DFT-r2SCAN run on calcium lanthanum ruthenium germanide (CaLaRu2Ge2) [P4mm] finished: bulk elastic modulus = 75 GPa
DFT-r2SCAN run on neodymium ruthenium boride (NdRu3B2) [P6/mmm] finished: bulk elastic modulus = 229 GPa
DFT-r2SCAN run on Co25Ni4 [I-43m] finished: bulk elastic modulus = 213 GPa
r2SCAN+rVV10 run on PbLi2TeO6 [C2] finished: bulk elastic modulus = 82 GPa
DFT-r2SCAN run on NaLi5Cu3Sn3 [P3m1] finished: bulk elastic modulus = 42 GPa
PBEsol+D3 run on lithium lead fluoride (Li2PbF6) [R3] finished: bulk elastic modulus = 32 GPa
DFT-r2SCAN run on La-Ag-In compound La3Ag3In8 [Immm] finished: bulk elastic modulus = 64 GPa
DFT-r2SCAN run on chromium tungsten nitride (CrWN2) [Amm2] finished: bulk elastic modulus = 276 GPa
DFT-r2SCAN run on Ba-Rh-Pt compound Ba6RhPt [R-3] finished: bulk elastic modulus = 14 GPa
DFT-r2SCAN run on SrCa2Pd9 [R-3m] finished: bulk elastic modulus = 113 GPa
DFT-HSE06 run on Ti-Rh-Al compound TiRhAl6 [P4/mmm] finished: bulk elastic modulus = 130 GPa
DFT-r2SCAN run on ordered LiTe0.5S1.5 [P21/c] finished: bulk elastic modulus = 26 GPa
r2SCAN+rVV10 run on Rb2PdI6 [Fm-3m] finished: bulk elastic modulus = 17 GPa
DFT-r2SCAN run on Sc6CSe5 [C2/m] finished: bulk elastic modulus = 88 GPa
DFT-r2SCAN run on copper germanide (Cu7Ge3) [C2/m] finished: bulk elastic modulus = 134 GPa
DFT-r2SCAN run on titanium tungsten oxide (TiWO4) [P21/c] finished: bulk elastic modulus = 254 GPa
DFT-r2SCAN run on copper sulfide (CuS2) [C2/m] finished: bulk elastic modulus = 80 GPa; vs expt.: CuS2 (Pa-3): bulk modulus = 99 GPa (powder, synchrotron X-ray diffraction in a diamond anvil cell to 29.6 GPa)
DFT-r2SCAN run on Ca2Ga [P-62m] finished: bulk elastic modulus = 32 GPa
DFT-r2SCAN run on Zr-Pd-Zn compound ZrPd4Zn3 [R-3m] finished: bulk elastic modulus = 155 GPa
DFT-PBEsol run on Pd8AuSn2 [C2/m] finished: bulk elastic modulus = 173 GPa
r2SCAN+rVV10 run on C16H13N3 [P-1] finished: bulk elastic modulus = 13 GPa
DFT-r2SCAN run on Zr-Pd-Cu-Al compound ZrPdCuAl [P-6m2] finished: bulk elastic modulus = 147 GPa
DFT-r2SCAN run on Ta-Fe-Ga compound Ta4FeGa [P4/mmm] finished: bulk elastic modulus = 192 GPa
DFT-PBEsol run on ordered In0.5Al0.5Sb [Pmm2] finished: bulk elastic modulus = 48 GPa